Simulation summary

Compound; Symmetry; System; observed; Functional; Remark; Result
NaBaOsH7; C2221; -; -; r2SCAN; -; "ε_∞ 3.36; frequency of the lowest-lying optic mode at the zone centre 38 cm^-1; wavenumber of the highest vibrational mode at the Brillouin zone center with TO–LO splitting 2103 cm^-1; mean polar phonon frequency 102 cm^-1"
1T-HfSe₂; -; 2D form, 2 layers thick; -; PBE+D3(BJ); -; cleaving energy 0.45 J m-2
Cu₈PbSn; No. 63; -; -; r2SCAN; -; ΔH_f 0.05 eV atom⁻¹
MgZnO2; P4/mmm; +1.2% biaxial strain in the (001) plane; -; PW91; -; electron band mass 0.22 m0
Sr₂Ag₂I; No. 166; -; -; r²SCAN+rVV10, from the optical spectrum; -; ω_p,intra 3.70 eV
KBa₂BiO; No. 123; -; -; r²SCAN+rVV10; -; cell volume per atom 30.9 Å³/atom
SrTeO₃; No. 11; -; SrTeO3 (phase not stated): density = 4.82 g/cm³; r2SCAN; -; "theoretical density 5.28 g/cc; cohesive energy per atom 4.59 eV atom⁻¹"
Ga3N2As; P3m1; -; -; PBE; -; DOS near E_F (about ±0.2 eV) 0.127 states/eV per atom
GaAlN₂; No. 123; pressure: 20 GPa; -; PBEsol; without LO-TO splitting; highest-frequency Γ mode without LO–TO splitting 713 cm^-1
GaAl3O6; R3; -; GaAl3O6 (alloy, R-3c): band gap = 7.88 eV (film, XPS energy-loss onset); WC; -; computed smallest valence-to-conduction band gap at the same k-point 4.502 eV
BiCdO₂F; No. 2; -; -; r2SCAN; -; ΔH_f -1.65 eV atom⁻¹
L12 TaCo₃; -; -; -; r2SCAN; -; "square root of the Fermi-surface average of v_F² 3.39 10⁵ m/s; majority-spin plasma frequency squared minus minority-spin plasma frequency squared -6.4 eV²"
WMoN₂; No. 25; -; -; vdW-DF-cx; -; lowest optical phonon frequency at Γ (imaginary shown as negative) 114.9 cm^-1
Hf₂ZrS₄Te₂; No. 12; 2D form, 1L nanosheet; -; r²SCAN+D3(BJ); -; cleaving energy 0.29 J m-2
MgCd₇O₈; No. 156; -; -; r2SCAN; -; cell volume per atom 15.6 Å³/atom
MoZrC₂; No. 156; -; -; PET-OMAD-S (machine-learned potential); -; ΔH_f -0.03 eV atom⁻¹